DFT results

Compound	Space group	System	Functional	Remark	Result	expt.
trigonal Co2GaGe2	P-3m1	-	r2SCAN	-	D(E) averaged from about 0.2 eV below to about 0.2 eV above EF 0.326 states/eV per atom; free-carrier plasma energy averaged over all directions 4.003 eV; ωp (basal plane) 4.372 eV; c-axis Drude plasma frequency 3.139 eV; direction-averaged ρλ 16.57 10⁻¹⁶ Ω m²; basal-plane ρλ 13.72 10⁻¹⁶ Ω m²	-
(100) tetragonal CoAl3 surface	P42/mnm	9.3 Å thick	PBEsol	-	D(E) averaged from about 0.2 eV below to about 0.2 eV above EF 0.520 states/eV per atom	-
tetragonal PtPdNi2Si2	P4mm	+1.6% [001] uniaxial strain	LAK	-	D(E) averaged from about 0.2 eV below to about 0.2 eV above EF 0.180 states/eV per atom; strain energy Es 3.032 meV atom⁻¹; uniaxial stress σ (positive in tension) 4.019 GPa	-
D03 Fe3Ga	Fm-3m	under 2 GPa pressure	LDA	-	D(E) averaged from about 0.2 eV below to about 0.2 eV above EF 0.980 states/eV per atom; ⟨vF⟩ 2.095 10⁵ m/s; spin polarization near the Fermi level -4.99 %; maximum spin magnetic moment on a single atom 2.290 μB	Fe3Ga (Fm-3m) at ambient pressure: ordered moment 2.5 μB (for Fe)
rhombohedral InBPAs	R3m	cell parameters taken from GaBPAs	BEEF-vdW	-	D(E) averaged from about 0.2 eV below to about 0.2 eV above EF 0.216 states/eV per atom; ⟨vF⟩ 3.837 10⁵ m/s	-
MgPt2In	I4/mmm	+3% biaxial strain in the (001) plane	r2SCAN	-	D(E) averaged from about 0.2 eV below to about 0.2 eV above EF 0.433 states/eV per atom; ⟨vF⟩ 7.064 10⁵ m/s; strain energy Es 12.82 meV atom⁻¹; average in-plane stress (σxx + σyy)/2 (tensile > 0) 2.796 GPa	-
RuNiCu	I4mm	-	r2SCAN+rVV10	-	D(E) averaged from about 0.2 eV below to about 0.2 eV above EF 1.174 states/eV per atom; ⟨vF⟩ 2.965 10⁵ m/s; free-carrier plasma energy averaged over all directions 5.559 eV; ωp (basal plane) 5.929 eV; c-axis Drude plasma frequency 4.734 eV; direction-averaged ρλ 6.177 10⁻¹⁶ Ω m²	-
(001) orthorhombic AgCuAu2Sn2 surface	Immm	20.3 Å thick	r2SCAN	doubtful	D(E) averaged from about 0.2 eV below to about 0.2 eV above EF 0.406 states/eV per atom	-
tetragonal TaPd6Al	P4/mmm	-	r2SCAN-L	-	D(E) averaged from about 0.2 eV below to about 0.2 eV above EF 0.164 states/eV per atom	-
cubic Ni3AuC	Pm-3m	-	r2SCAN	-	D(E) averaged from about 0.2 eV below to about 0.2 eV above EF 0.649 states/eV per atom; spin polarization near the Fermi level 16.33 %; Hill shear modulus 71.75 GPa; E_Hill 194.4 GPa; elastic stiffness coefficient c11 355.1 GPa; elastic stiffness coefficient c12 156.2 GPa	-
tetragonal SrTiPd2Al	I-4m2	-	LDA	-	D(E) averaged from about 0.2 eV below to about 0.2 eV above EF 1.183 states/eV per atom	-
(0001) hexagonal RhNi3 surface	P63/mmc	6.1 Å thick	r2SCAN	-	D(E) averaged from about 0.2 eV below to about 0.2 eV above EF 1.273 states/eV per atom; spin polarization near the Fermi level -67.32 %; maximum spin magnetic moment on a single atom 1.010 μB	-